r²SCAN shifted to the HSE06 gap run on KNaCd3O4 in Cm finished: b-axis refractive index at 589 nm = 2.25, principal refractive index at 589 nm (21° from a) = 2.28, index of refraction at 589 nm for light polarized 64° from the c-axis = 2.40
DFT (r2SCAN) run on SrTiO3 glass (remark: a learned potential made the glass) finished: total (electronic + ionic) dielectric constant = 15.33, optical dielectric constant = 3.77
HISS run on ordered Mg0.25Hg0.5Zn0.25Se0.25Te0.75 in Cm, No. 8 finished: average volume per atom = 31.0 Å³ per atom
DFT (r2SCAN) run on kesterite-type SnMgCu2Se4 (110) surface, outermost layer Se, subsurface CuMg and, on the other side, outermost layer Se, subsurface CuSn finished: avg. surface energy γs = 0.50 J m⁻², directionally averaged mean tensile surface stress f = 0.4 N/m
r²SCAN+rVV10 run on cesium bismuth uranium selenide Cs3BiU2Se9 in P-3m1, No. 164 finished: average volume per atom = 32.7 Å³ per atom
r²SCAN+rVV10 run on barium calcium lanthanum telluride Ba4CaLa3Te8 in R-3m, No. 166 finished: B0 = 43 GPa
DFT (r2SCAN) run on Ca-Pt-Sn compound Ca2Pt3Sn in R-3m, No. 166, Mössbauer signal from 119Sn nuclei finished: δIS (Sn, rel. to CaSnO3 or SnO2) = 1.46 mm/s, Sn Mössbauer ΔEQ = 0.12 mm/s, Vzz at the Sn nucleus = -1.46 ×10²¹ V/m², asymmetry parameter of the electric field gradient at Sn = 0.00
DFT (r2SCAN) run on Ti4NbCo in C2/m finished: number of 3d electrons per titanium atom in filled states = 2.9, normalized first moment of the occupied Ti 3d projected density of states about EF = -1.47 eV, number of 4d electrons per niobium atom in filled states = 4.5, normalized first moment of the occupied Nb 4d projected density of states about EF = -1.74 eV, number of 3d electrons per cobalt atom in filled states = 7.8, normalized first moment of the occupied Co 3d projected density of states about EF = -2.46 eV
r²SCAN+U+rVV10 run on MnK2I2Br4 in C2/m, No. 12 finished: distance between the nearest manganese and bromine atoms = 2.49 Å, distance between the nearest manganese and iodine atoms = 2.76 Å, distance between the nearest potassium and bromine atoms = 3.37 Å
r²SCAN+rVV10 run on trinickel silicide (100) on body-centered cubic tungsten(100) finished: interfacial work of separation = 5.70 J m⁻², shortest interatomic distance across the interface = 2.36 Å, work function difference (Ni3Si minus W) = 0.656 eV
DFT (r2SCAN) run on Pt-Cu-Al compound Pt2Cu5Al in Pbam, No. 55 finished: average volume per atom = 12.7 Å³ per atom
DFT (r2SCAN) run on Tm3Os in Pnma, (100) surface, ending in 2 Tm over Os finished: E_surf = 1.25 J m⁻²
DFT (r2SCAN) run on strontium copper silicide SrCu2Si in P63/mmc, No. 194 finished: distance between the nearest copper and silicon atoms = 2.41 Å, distance between the nearest strontium and copper atoms = 3.02 Å
r²SCANh run on cobalt bromide CoBr2 in P-3m1, No. 164 finished: ΔEf = -0.88 eV/atom [lab value: formation enthalpy = -52.8 kcal/mol, or -0.763 eV/atom (298 K)]
r²SCAN+rVV10 run on ruthenium dioxide (100) on rhombohedral molybdenum disulfide (0001) finished: shortest interatomic distance across the interface = 2.85 Å, potential step due to the interface dipole = 0.297 eV
DFT (r2SCAN) run on sodium lead tantalum oxide NaPbTaO5 in C2/c, No. 15 finished: distance between the nearest tantalum and oxygen atoms = 1.97 Å, distance between the nearest lead and oxygen atoms = 2.05 Å, distance between the nearest sodium and oxygen atoms = 2.36 Å
hybrid DFT (HSE06) run on ordered Cd0.2Zn0.8Se in I-4m2, No. 119 finished: average volume per atom = 24.3 Å³ per atom
r²SCAN+rVV10 run on Li2YNpCl8 in P2/m finished: average volume per atom = 25.1 Å³ per atom
DFT (r2SCAN) run on Ra3In2O5F2 in I4/mmm finished: me* in the ab plane = 0.24 m_0, electron effective mass along the c axis = 0.57 m_0
DFT (r2SCAN) run on Nb5Ge2As in I4/mcm, No. 140 (remark: metallic, and in good metals electrons carry most of the heat) finished: Pugh ratio (K/G) = 1.84, speed of sound (longitudinal) = 6.28 km s⁻¹, shear sound velocity = 3.52 km s⁻¹, mean sound speed = 3.92 km s⁻¹, ΘD = 457 K, theoretical minimum κL = 1.1 W/mK
hybrid DFT (HSE06) run on Tl2LaMnBr8 in P-1 finished: calculated band gap = 0.76 eV
DFT (r2SCAN) run on Sc-Pd-Cu compound Sc2PdCu2 in P4/mbm, No. 127 finished: DOS at the Fermi level = 0.76 per eV per atom
DFT (r2SCAN) run on Hf2N2S in P63/mmc, No. 194 finished: me* in the ab plane = 0.37 m_0, electron effective mass along the c axis = 0.80 m_0
DFT (r2SCAN) run on magnesium platinum arsenide MgPt5As in P4/mmm, No. 123, neutral As monovacancy, As-rich finished: unrelaxed defect formation energy = 3.73 eV, change in net magnetisation = 0.0 μ_B
DFT (r2SCAN) run on iron ruthenium silicide Fe4RuSi5 in R-3m, No. 166 finished: net magnetization = 0.00 μ_B/atom
r²SCAN with HSE06 band edges run on CuPt2S4 in P2/m, S vacancy, site 2n at 0.24 0.5 0.78, in the growth that favours it most finished: midgap formation energy = 1.35 eV
r²SCAN+rVV10 run on copper dialuminide (110) on HfIr3(111) finished: interfacial work of separation = 4.59 J m⁻², shortest interatomic distance across the interface = 2.46 Å, work function difference (CuAl2 minus HfIr3) = -0.423 eV
HSE06+BSE run on P in R-3m, +2.4% uniaxial strain along [0001], other dimensions held finished: lowest direct exciton binding energy = 0.873 eV, optical gap (lowest bright exciton) = 3.575 eV, n_BSE(589 nm) = 2.322 [lab value: P (Cmce): exciton binding = 0.0097 eV (at 12 K, by infrared magneto-reflection, on a single crystal); unstrained P (yellow, I-43m): refractive index = 2.1168]
DFT (r2SCAN) run on Zr-Rh-Ga compound ZrRh6Ga5 in Cmmm, No. 65 finished: mean interband ε″ (800–2500 nm) = 25
DFT (r2SCAN) run on W-V-Mn compound W3VMn8 in P3m1, No. 156, +1.2% biaxial strain in the (0001) plane finished: average volume per atom = 12.2 Å³ per atom
hybrid DFT (HSE06) run on Sc-Ag-Ga compound ScAgGa in Imm2, No. 44 finished: average volume per atom = 18.7 Å³ per atom
DFT (r2SCAN) run on ordered Cd0.375Hg0.125Zn0.5Se in R3m, No. 160 finished: directional harmonic mean hole mass ⟨1/mh*⟩⁻¹ = 0.301 m_0